First-principles data

In experiments on FeTlS2 (C2/m), the Néel temperature is 196 K (by magnetic susceptibility, on a single crystal). At the r2SCAN linear response, Monte Carlo level, orthorhombic FeTlS2 [Ima2] (transition: Néel) shows a T_N (linear response) of 1062 K.

At the HSE06 level, orthorhombic TiLi4S4 [I222] shows a calculated band gap of 3.53 eV.